Formula; Symmetry; Functional; Result; observed
beta-GaS; P63/mmc; r²SCAN+D3(BJ); "cell parameter a 3.577 Å; c-axis length 15.48 Å"; a = 3.587, c = 15.492 Å (hexagonal)
CsErS2; R-3m; PBEsol; "cell parameter a 4.039 Å; c-axis length 23.54 Å; density ρ 5.457 g/cm^3; average nearest-neighbor distance 2.901 Å"; a = 4.039, c = 24.017 Å